Simulation summary

| crystal | space group | system | functional | remark | E_f [eV atom⁻¹] | expt. |
|---|---|---|---|---|---|---|
| U3CdRb2S8 | R3m, #160 | - | r2SCAN+rVV10 | - | -1.57 | - |
| SnSc2CaO6 | R3, #146 | - | WC | doubtful: it includes the strain energy of another functional's geometry | -2.95 | - |
| RuRhO4 | Cmmm, #65 | - | r2SCAN | - | -1.10 | - |
| MgCdInAsSe2 | R3m | - | r2SCAN | - | -0.81 | - |
| PbCl2-type thorium disulfide | - | - | BEEF-vdW | - | -2.05 | formation enthalpy = -627 kJ/mol (orthorhombic) |
| silver oxalate | P21/c, #14 | - | r2SCAN | - | -0.84 | formation enthalpy = -337 kJ/mol |
| Al5P3As2 | Cm | - | BEEF-vdW | - | -0.58 | - |
| IrSbS | Pca21, #29 | - | r2SCAN | - | -0.58 | - |
| aluminum telluride | R3, #146 | - | r2SCAN+rVV10 | - | -0.47 | Al2Te3 (phase not stated): formation enthalpy = -78 kcal/mol (298 K, combustion microbomb calorimetry) |
| HgCdSeTe | P3m1, #156 | - | PBEsol | - | -0.30 | - |
| C4H8ClCuOS | P21/c | - | r2SCAN+rVV10 | - | -0.30 | - |
| orthorhombic germanium monosulfide | Pnma, #62 | - | r2SCAN+rVV10 | - | -0.34 | formation enthalpy = -69 kJ/mol (orthorhombic) |
| Lu4Sb2BiAs | R3m, #160 | 30% unlike-species pairs, R3m ordering | PET-OMAD-S (machine-learned potential) | doubtful: it relaxed to a cell whose proportions differ from the given one's by over 8% | -0.91 | - |
| Cr2Zr2Sc4ON | I4/mmm, #139 | - | r2SCAN | doubtful | -0.99 | - |
| HgMg4S5 | R3m, #160 | - | r2SCAN | - | -1.35 | - |
| Ti6Mn5In | Immm | - | r2SCAN | - | -0.12 | - |
| LaY | R-3m | - | r2SCAN | - | 0.03 | - |
| AgFeSc4 | C2/c, #15 | - | r2SCAN | - | -0.07 | - |
| CuIr2Y3 | P4/mmm, #123 | - | HSE06 | - | -0.73 | - |
| YSb3O9 | P21/m, #11 | - | r2SCAN | - | -1.99 | - |
| In5AgLa | P4/mmm, #123 | - | r2SCAN | - | -0.36 | - |
| ZnMgS2 | P-4m2, #115 | - | B3LYP | - | -1.38 | - |
| Hf2GeSiO8 | P2/m, #10 | - | MS1 | doubtful: it includes the strain energy of another functional's geometry | -2.81 | - |
| InAuDy | P-62m, #189 | - | r2SCAN | - | -0.88 | - |
| BeCdSe2 | I-42d, #122 | - | r2SCAN | - | -0.82 | - |
| GaAgY | C2/m, #12 | - | SevenNet-0 (machine-learned potential) | - | -0.52 | - |
| TlAsS2 | P21/c, #14 | - | PBEsol | - | -0.25 | - |
| lithium hexafluorogermanate | P-31m, #162 | - | r2SCAN | - | -2.95 | - |
| Ga2Cu6Pt | C2/c, #15 | - | r2SCAN | - | -0.14 | - |
| AlNb6Ti | R-3m, #166 | - | PBEsol | - | -0.07 | - |
| Zr3SiO | Cmcm, #63 | - | r2SCAN | - | -1.64 | - |
| In2AsTe3 | Immm, #71 | - | r2SCAN+rVV10 | - | -0.20 | - |